Tables give the electron affinity of cobalt (Co) as 0.66 eV. In the gas phase, nickel (Ni) has an electron affinity of 1.16 eV as a free atom.